Computed values

Calculations on hexagonal Fe2BP3O12 in P63/m, hexagonal with PBE+U yield a unit cell dimension a of 8.158 Å and a c-axis length of 7.544 Å. In the lab, it shows a = 8.031, c = 7.409 Å (293 K, diffraction). With HSE06 hybrid DFT, we obtain for orthorhombic ZnCu2SiSe4 a unit cell dimension a of 7.777 Å, a unit-cell parameter b of 6.832 Å and a c-axis length of 6.483 Å. As measured, ZnCu2SiSe4 (Pmn21) has a = 7.83, b = 6.737, c = 6.449 Å (295 K, X-ray powder diffraction, on the paper's own axes). Calculations on sulvanite Cu3NbS4 in P-43m with LAK yield a unit cell dimension a of 5.595 Å. In the lab, Cu3NbS4 (P-43m) shows a = 5.5 Å (X-ray diffraction). Calculations on monoclinic Pt5Fe in C2/m, monoclinic with r2SCAN meta-GGA yield a unit cell dimension a of 12.10 Å, a unit-cell parameter b of 2.757 Å, a c-axis length of 5.530 Å, a crystal density of 19.10 g/cm³, a ⟨d_NN⟩ of 2.709 Å and an interaxial angle β in the conventional cell of 103.5 °. With GGA-PBEsol, we obtain for hexagonal Co4GdB in P6/mmm, hexagonal a unit cell dimension a of 4.950 Å and a c-axis length of 6.743 Å. When it is measured, a = 5.034 Å (CeCo4B type, 298 K). With r2SCAN+D3(BJ), we obtain for trigonal SbS in P-3m1, trigonal (+1% biaxial strain in the (0001) plane) a unit cell dimension a of 3.992 Å, a c-axis length of 22.35 Å, a crystal density of 4.968 g/cm³, a ⟨d_NN⟩ of 2.743 Å, a minimum first-shell distance around S of 2.675 Å and a distance from S to its farthest first-shell neighbor of 2.908 Å. With B3LYP, we obtain for orthorhombic ZnY2BaO5 in Pnma, orthorhombic a unit cell dimension a of 12.436 Å, a unit-cell parameter b of 5.755 Å and a c-axis length of 7.164 Å. Measurements on it find a = 12.324, b = 5.706, c = 7.068 Å (diffraction, on the paper's own axes). With r2SCAN meta-GGA, we obtain for C54 TiGe2 in Fddd a unit cell dimension a of 5.044 Å, a unit-cell parameter b of 8.623 Å, a c-axis length of 8.737 Å, a crystal density of 6.752 g/cm³, a ⟨d_NN⟩ of 2.618 Å and a closest atom–atom distance of 2.618 Å. When it is measured, a = 8.618, b = 5.037, c = 8.796 Å (powder XRD, on the paper's own axes) and the density is 6.69 g/cm³ (TiSi2 type, X-ray). With r2SCANh, we obtain for orthorhombic Co2SiO4 in Pnma, orthorhombic a unit cell dimension a of 10.224 Å, a unit-cell parameter b of 5.983 Å and a c-axis length of 4.774 Å. Experiment gives it a = 10.296, b = 5.998, c = 4.781 Å (diffraction, on the paper's own axes). With SCAN, we obtain for orthorhombic ZnSiN2 in Pna21, orthorhombic a unit cell dimension a of 5.226 Å, a unit-cell parameter b of 6.238 Å and a c-axis length of 5.016 Å. As measured, ZnSiN2 (Pna21) has a = 5.246, b = 6.28, c = 5.022 Å (powder XRD, on the paper's own axes). With r2SCAN meta-GGA, we obtain for Sc3IrGa2AlGe2 in Amm2 a unit cell dimension a of 4.063 Å, a unit-cell parameter b of 11.59 Å, a c-axis length of 6.634 Å, a crystal density of 6.792 g/cm³ and a ⟨d_NN⟩ of 2.633 Å. Calculations on Au substituting for Ni in NiO in Fm-3m (12.5% Au) with r2SCAN meta-GGA (remark: not the ground state) yield a unit cell dimension a of 4.260 Å, an average nearest-neighbor distance at the 6-coordinate dopant site of 2.306 Å and a change in average atomic volume of 5.173 %. With r2SCAN meta-GGA, we obtain for rhombohedral ordered In0.25Ga0.5Al0.25As in R3m, rhombohedral a unit cell dimension a of 4.085 Å, a c-axis length of 40.16 Å, a crystal density of 4.985 g/cm³ and a ⟨d_NN⟩ of 2.474 Å. Calculations on tetragonal CrBaS2 in P4/nmm, tetragonal (-3% biaxial strain in the (001) plane) with GGA-PBEsol yield a unit cell dimension a of 4.398 Å, a c-axis length of 9.030 Å, a crystal density of 4.820 g/cm³, a ⟨d_NN⟩ of 2.534 Å, a minimum first-shell distance around Cr of 2.344 Å and a distance from Cr to its farthest first-shell neighbor of 2.354 Å. Calculations on tetragonal Al2Ga2In3As7 in I-4m2, tetragonal with HSE06 hybrid DFT yield a unit cell dimension a of 4.140 Å, a c-axis length of 41.18 Å, a crystal density of 5.000 g/cm³ and a ⟨d_NN⟩ of 2.518 Å. With r2SCAN meta-GGA, we obtain for Sn substituting for Bi in IrBiSe in P213 (1 in 8) a unit cell dimension a of 6.331 Å, an average nearest-neighbor distance at the 4-coordinate dopant site of 2.680 Å and a change in average atomic volume of -0.638 %. With PBE+D3, we obtain for perovskite KNiF3 in Pm-3m a unit cell dimension a of 4.029 Å. Experiment gives it a = 4.013 Å (E2_1 (perovskite type)). With r2SCAN meta-GGA, we obtain for rhombohedral ordered In0.5Al0.5N in R-3m, rhombohedral (at 3 GPa) a unit cell dimension a of 3.062 Å, a c-axis length of 15.22 Å, a crystal density of 6.842 g/cm³, a ⟨d_NN⟩ of 2.131 Å, a minimum first-shell distance around Al of 2.082 Å and a distance from Al to its farthest first-shell neighbor of 2.082 Å. With r2SCAN meta-GGA, we obtain for TaAsO5 in P4/n a unit cell dimension a of 6.610 Å, a c-axis length of 3.968 Å and a crystal density of 6.433 g/cm³. With r2SCAN meta-GGA, we obtain for tetragonal VTaGe in P4/nmm, tetragonal a unit cell dimension a of 3.587 Å, a c-axis length of 7.068 Å, a crystal density of 11.12 g/cm³ and a ⟨d_NN⟩ of 2.578 Å. Calculations on hexagonal In2CuAuO4 in P-6m2, hexagonal (at 4 GPa) with r2SCAN meta-GGA yield a unit cell dimension a of 3.271 Å, a c-axis length of 11.93 Å, a crystal density of 8.328 g/cm³ and a ⟨d_NN⟩ of 1.986 Å. Calculations on tetragonal Zn3FeLu4 in P4/mmm, tetragonal with r2SCAN meta-GGA yield a unit cell dimension a of 3.370 Å, a c-axis length of 13.89 Å, a crystal density of 10.02 g/cm³ and a ⟨d_NN⟩ of 2.927 Å. Calculations on spinel Cr2FeO4 with GGA-PBEsol yield a unit cell dimension a of 8.255 Å. Experimentally, Cr2FeO4 (Fd-3m) has a = 8.37 Å (H1_1 (spinel type), diffraction). Calculations on orthorhombic Zn2CdS2Se in C222, orthorhombic (+1% biaxial strain in the (001) plane) with HSE06 hybrid DFT yield a unit cell dimension a of 3.853 Å, a unit-cell parameter b of 7.113 Å, a c-axis length of 9.042 Å, a crystal density of 5.177 g/cm³, a ⟨d_NN⟩ of 2.445 Å and a minimum first-shell distance around Cd of 2.579 Å. With HSE06 hybrid DFT, we obtain for orthorhombic ordered In0.25Al0.75P0.75Sb0.25 in Pmm2, orthorhombic (+3% biaxial strain in the (001) plane) a unit cell dimension a of 4.186 Å, a unit-cell parameter b of 4.187 Å, a c-axis length of 11.14 Å, a crystal density of 3.491 g/cm³, a ⟨d_NN⟩ of 2.475 Å and a minimum first-shell distance around Sb of 2.628 Å. With r2SCAN meta-GGA, we obtain for P_C (next to 3 Nb and 3 W) in trigonal ordered Ta1.5Nb1.5WC2 in P3m1, trigonal (1 in 16) a unit cell dimension a of 3.125 Å, a c-axis length of 19.50 Å, an average nearest-neighbor distance at the 6-coordinate dopant site of 2.295 Å and a change in average atomic volume of 1.463 %. Calculations on monoclinic In2CdGeSbAs3 in Cm, monoclinic (+1.5% uniaxial strain along [010]) with r2SCAN meta-GGA yield a unit cell dimension a of 8.710 Å, a unit-cell parameter b of 8.848 Å, a c-axis length of 7.327 Å, a crystal density of 5.526 g/cm³, a ⟨d_NN⟩ of 2.553 Å and a minimum first-shell distance around Sb of 2.629 Å. Calculations on rhombohedral In2Mg2O5 in R3m, rhombohedral (+1.5% uniaxial strain along [0001]) with r2SCAN meta-GGA yield a unit cell dimension a of 3.438 Å, a c-axis length of 34.37 Å, a crystal density of 5.073 g/cm³, a ⟨d_NN⟩ of 2.024 Å, a minimum first-shell distance around Mg of 1.971 Å and a distance from Mg to its farthest first-shell neighbor of 2.059 Å. Calculations on monoclinic InSb2Se4Br in C2/m, monoclinic with AM05 yield a unit cell dimension a of 21.163 Å, a unit-cell parameter b of 4.003 Å, a c-axis length of 12.220 Å and an angle β between lattice vectors a and c of 120.28 °. In experiments on InSb2Se4Br (C2/m), a = 20.772, b = 4.002, c = 11.939 Å (293 K, X-ray diffraction, on the paper's own axes). With GGA-PBEsol, we obtain for Ti2Co4AlCu in P4/mmm (at 10 GPa) a unit cell dimension a of 3.836 Å, a c-axis length of 12.10 Å, a crystal density of 7.875 g/cm³, a ⟨d_NN⟩ of 2.419 Å and a ⟨d_NN⟩ (Al site, 12-fold coordination) of 2.520 Å. Calculations on tetragonal Fe5ZrSc4 in P4/mmm, tetragonal (at 6 GPa) with r2SCAN meta-GGA (remark: doubtful: the run may have ended in a false, metastable or unconverged electronic or spin state) yield a unit cell dimension a of 3.185 Å, a c-axis length of 15.07 Å, a crystal density of 5.977 g/cm³, a ⟨d_NN⟩ of 2.682 Å, a minimum first-shell distance around Sc of 2.643 Å and a distance from Sc to its farthest first-shell neighbor of 2.790 Å. Calculations on N_S (next to 4 Sc and 2 Sn) in tetragonal SnSc2S4 in P4/mmm, tetragonal (12.5% N) with r2SCAN meta-GGA yield a unit cell dimension a of 5.160 Å, a c-axis length of 5.197 Å, an average nearest-neighbor distance at the 6-coordinate dopant site of 2.421 Å and a change in average atomic volume of -7.444 %.